Li₂ErCuBr₆ (space group C2) | HSE06 hybrid DFT (remark: 4f levels left out) | calculated band gap: 4.18 eV
LaBi₃O₄Cl₄ (space group Amm2) | HSE06 hybrid DFT | calculated band gap: 3.66 eV
Rb3NaZn2F9 (space group P-3m1) | HSE06 hybrid DFT | calculated band gap: 0.00 eV
C₄H₁₀N₄O₂ (space group P1̄), at 2 GPa | r2SCAN0 (remark: doubtful: the cell may not be fully relaxed) | calculated band gap: 7.29 eV
Ba₂Cu₂HfS₅ (space group C2/m) | DFT (PBEsol) (remark: doubtful: the gap is so narrow that the bands may be crossed or inverted) | calculated band gap: 0.10 eV
Ba₂WMoO₆ (space group Fm3̄m), at 10 GPa | vdW-DF2 | calculated band gap: 0.00 eV
Ti4Ru3Al (space group P4/mmm) | AM05 | calculated band gap: 0.00 eV
lithium peroxide (space group P6̄2m), at 3 GPa | LAK | calculated band gap: 2.67 eV; vs experiment: LiO (P63/mmc) at ambient pressure: optical gap = 3.0 eV (powder, 295 K, UV/Vis diffuse reflectance)
BaAuZn (space group Cmcm) | HSE12s+SOC | calculated band gap: 0.00 eV
TePCl (space group P3m1) | DD-PBE0 | calculated band gap: 1.40 eV
Ba₂LaRh (101) surface (space group P4/nmm), 8.0 Å film | HSE12s | calculated band gap: 0.00 eV
HfTe (space group I4₁md) | HSE06 hybrid DFT | calculated band gap: 0.00 eV
Pb₂MnO₃ (space group Immm) | PBEsol+U (remark: not the ground state) | calculated band gap: 0.00 eV
Ba₂BiCu₄O₈ (space group Cmmm) | r2SCAN meta-GGA | calculated band gap: 0.00 eV
GdTeSe₂O (space group P4/nmm), +1.2% shear strain between [100] and [001] | PBEsol+SOC | calculated band gap: 0.00 eV
Zr₂N (space group I4₁/amd) | HSE06 hybrid DFT | calculated band gap: 0.00 eV